DFT results

r²SCAN+rVV10 run on SnCdCuAgSe4 in No. 82 finished: principal EFG component Vzz at the Ag site = -3.47 ×10²¹ V/m², Ag quadrupolar asymmetry parameter ηQ = 0.00, principal EFG component Vzz at the Cu site = 2.42 ×10²¹ V/m², Cu quadrupolar asymmetry parameter ηQ = 0.00, absolute value of the nuclear quadrupole coupling constant of copper = 12.9 MHz, frequency of the uppermost Cu NQR line = 6.44 MHz
r²SCAN+rVV10 run on RaCl4 in No. 12 finished: electron effective mass at 2° from [10−1] = 1.1 m₀, effective mass of electrons along the crystallographic b axis = 13 m₀, electron effective mass at 20° from [101] = 22 m₀
r²SCAN + spin-orbit coupling run on Na3InCl6 in P-31c, holes (remark: The holes are so heavy that they may hop rather than move in bands, which the calculation assumes) finished: 300 K Seebeck coefficient when doped to 1e+18 carriers per cubic centimeter = 802 μV/K, 300 K Seebeck coefficient when doped to 1e+19 carriers per cubic centimeter = 604 μV/K, 300 K Seebeck coefficient when doped to 1e+20 carriers per cubic centimeter = 405 μV/K, 300 K Seebeck coefficient when doped to 1e+21 carriers per cubic centimeter = 205 μV/K
PBEsol run on Sr2Ta2O7 (strontium pyrotantalate) in No. 12 finished: CBM effective mass = 2.03 m₀
r²SCAN+U run on PuIn2Ba3O9 in No. 164 finished: principal EFG component Vzz at the In site = 1.72 ×10²¹ V/m², In quadrupolar asymmetry parameter ηQ = 0.03, absolute value of the nuclear quadrupole coupling constant of indium = 32.1 MHz, frequency of the uppermost In NQR line = 5.35 MHz
r2SCAN run on AlZnMg3 in No. 12 finished: width of the hyperbolic region = 0.00 eV, interband ε2 averaged over 800–2500 nm = 57
r²SCAN+rVV10 with HSE06 band edges run on MoSeS (molybdenum sulfide selenide) in No. 164, point defect V_Mo (remark: further charges may be stable) finished: emission FWHM at 300 K for hole capture in charge state -2 = 0.17 eV
r2SCAN run on Cs2PbSe2O6 in No. 166 finished: E_hull = 0.0 meV/atom, cohesive energy of the solid = 3.77 eV atom⁻¹, mass density = 5.32 g/cc, heat of formation with spin-orbit effects included = -1.351 eV atom⁻¹
r2SCAN run on SrGe4O9 in P321 finished: Fröhlich α (electrons) = 2.65, polaron binding energy E_pol (electron) = 130 meV, m*_pol (electron) = 0.65 m₀, average ħω_LO = 47 meV
Boltzmann equation in PET-MAD, on a structure that the potential relaxed and DFT didn't run on Si3N4 (silicon nitride) in No. 227, temperature: 300 finished: κC/(κP + κC) at 300 K (phonon BTE, ML potential) = 1.46 %, τ_4ph⁻¹/τ_tot⁻¹ for heat-carrying phonons at T = 300 K (machine-learned potential, Boltzmann equation) = 1.5 %, phonon mean-free-path at a normalised accumulated thermal conductivity of 0.5 at 300 K (Peierls–Boltzmann equation, ML interatomic potential) = 169.4 nm, κ_lat (a axis, 300 K, MLIP-BTE) = 105.99 W/(m K), lattice thermal conductivity κb at 300 K from BTE calculations with an ML potential = 105.99 W/(m K), κL,c(300 K) from MLIP + phonon BTE = 105.99 W/(m K); vs measured: Si3N4 (P63/m): thermal conductivity = 69 W/(m K) (in the basal plane, 300 K), thermal conductivity = 180 W/(m K) (along c, 300 K)
Meep, on r²SCAN with the gap of G0W0 from r²SCAN run on K4Hf5O12 in P-3m1, gap: G0W0, wavelength: 193, period: 100, width: 30, height: 150 finished: wire-grid polarizer extinction ratio at 193 nm = 1.9 dB, wire-grid polarizer transmittance at 193 nm = 87 %
r²SCAN + spin-orbit coupling run on MgBaPF in No. 129, p-type conduction finished: maximum S²σ/τ at 300 K = 21 ×10¹⁰ W/(m K² s), maximum S²σ/τ at 600 K = 44 ×10¹⁰ W/(m K² s), maximum S²σ/τ at 900 K = 68 ×10¹⁰ W/(m K² s)
r²SCAN+U run on ZrMn3Ba4O12 in No. 166 finished: magnetic moment per atom = 0.00 μB per atom
r²SCAN+rVV10 run on chalcopyrite silver gallium telluride finished: root-mean-square displacement of silver along the c axis at 298 K = 0.171 Å, u_rms of Ag perpendicular to c at 298 K = 0.171 Å, root-mean-square displacement of gallium along the c axis at 298 K = 0.120 Å, u_rms of Ga perpendicular to c at 298 K = 0.124 Å, root-mean-square displacement of tellurium along the c axis at 298 K = 0.131 Å, u_rms of Te perpendicular to c at 298 K = 0.122 Å
r2SCAN run on Ti2In2O7 in No. 12, (0 1 0) surface finished: surface energy per unit area = 1.17 J/m^2
r2SCAN run on Ga2Ni2Y3 in No. 57 finished: occupation n_4d per Y atom = 2.0, occupied Y 4d band centre relative to EF = -2.05 eV, occupation n_3d per Ni atom = 8.9, occupied Ni 3d band centre relative to EF = -1.98 eV, occupation n_4s per Ga atom = 1.2, occupied Ga 4s band centre relative to EF = -6.72 eV
r²SCAN+rVV10 run on C6H10N4O in No. 2 finished: E_hull = 190 meV/atom, cohesive energy of the solid = 4.53 eV atom⁻¹, mass density = 1.25 g/cc
derived from AMSET without the carriers' screening of phonons (r²SCAN's bands fitted to HSE06's, with spin-orbit coupling), and from the phonons' Boltzmann equation (r²SCAN+rVV10) run on ordered AgIn0.5Ga0.5S2 in No. 82 finished: peak p-type ZT at 600 K with the lattice thermal conductivity scaled from 300 K = 0.9
HSE06 + spin-orbit coupling run on MoYN3 in No. 15, CB electrons finished: 900 K Seebeck coefficient when doped to 1e+18 carriers per cubic centimeter = -794 μV/K, 900 K Seebeck coefficient when doped to 1e+19 carriers per cubic centimeter = -595 μV/K, 900 K Seebeck coefficient when doped to 1e+20 carriers per cubic centimeter = -398 μV/K, 900 K Seebeck coefficient when doped to 1e+21 carriers per cubic centimeter = -205 μV/K
r²SCAN+U run on Mn3Na2Cl8 in No. 166 finished: F_vib(50 K) = 28 meV/atom, F_vib(100 K) = 24 meV/atom, F_vib(200 K) = 4 meV/atom, F_vib(298 K) = -28 meV/atom, F_vib(600 K) = -167 meV/atom, F_vib(1000 K) = -412 meV/atom
r²SCAN+rVV10 run on NiSn3Ge8Te12 in P1 finished: maximum local magnetic moment = 1.20 Bohr magnetons, saturation magnetization = 0.00 T, abs(P(EF)) = 0.00 %, lowest energy among non-FM spin configurations, referenced to FM = -5 meV per magnetic atom
r²SCAN+rVV10 run on Bi2Mg2Ba in No. 139, (0 0 1) surface, terminated by a half layer of Ba over Bi finished: directionally averaged tensile surface stress = -0.8 N/m
r2SCAN run on Co25Ba6S27 in No. 2 finished: G = 31.5 GPa, Young's modulus (Y) = 77.9 GPa, ν = 0.24, mass density = 4.98 g/cc, B = 49.5 GPa, elastic anisotropy (universal index) = 0.16
HSE06 run on ZnAgHf4 in No. 123 finished: theoretical VBM–CBM gap = 0.00 eV